| formula | symmetry | case | functional | mean atomic volume [A^3/atom] | experiment |
|---|---|---|---|---|---|
| Nb6P2N | C2/m | - | r2SCAN | 15.0 | - |
| Mg2Cd4SeS3Te2 | P1, no. 1 | - | PET-OMAD-S (machine-learned potential) | 27.6 | - |
| SnWS2Te2 | P-6m2 | - | r2SCAN+rVV10 | 24.0 | - |
| SrRhSn | P4/nmm, no. 129 | +2% [110] uniaxial strain | PBEsol | 25.2 | - |
| Ge2ZrSnO6 | Pm | - | PBEsol | 14.0 | - |
| La2U2O7 | Fd-3m, no. 227 | - | r2SCAN+U | 16.0 | - |
| melilite-type Sr2CdGe2OS6 | - | - | vdW-DF-cx | 23.7 | - |
| Hf2Zr3Zn3 | Immm, no. 71 | - | r2SCAN | 19.5 | - |
| Cs3MoBr6 | P21/c | - | r2SCAN+U+rVV10 | 39.7 | - |
| Nb5AlSb2 | I4/mcm, no. 140 | - | r2SCAN | 18.4 | - |
| HfPd12Sn3 | P4/mmm, no. 123 | - | r2SCAN | 16.0 | - |
| Cd3BeS4 | I-42m, no. 121 | - | r2SCAN | 22.1 | - |
| YScSbAsO8 | I-4m2, no. 119 | - | AM05 | 13.2 | - |
| orthorhombic SrPbO3 | - | - | r2SCAN+rVV10 | 14.6 | volume 14.54 Å³/atom (diffraction) |
| H3SBr | R3m, no. 160 | -1.5% [1-100] uniaxial strain | PBEsol+D4 | 14.3 | - |
| RbCaReO5 | Cmcm, no. 63 | - | r2SCAN | 16.6 | - |
| Mn2SnS6 | C2/m, no. 12 | - | r2SCAN+rVV10 | 19.9 | - |
| Sc3TaH8 | I4/mmm | - | r2SCAN | 8.5 | - |
| NaCaLuH6 | P-6, no. 174 | P = 10 GPa | r2SCAN | 9.3 | - |
| Ti3BO | Cmcm, no. 63 | - | r2SCAN | 11.6 | - |
| Y3GaSe2 | Immm, no. 71 | (001)-plane biaxial strain: -1% | r2SCAN | 24.3 | - |
| LaAuCu2 | R3m, no. 160 | - | MACE-MPA-0 (machine-learned potential) | 20.7 | - |
| BaGa2Te2Se2 | Cccm, no. 66 | - | r2SCAN+rVV10 | 32.2 | - |
| AsS2 | Pa-3, no. 205 | - | r2SCAN+D3(BJ) | 18.9 | - |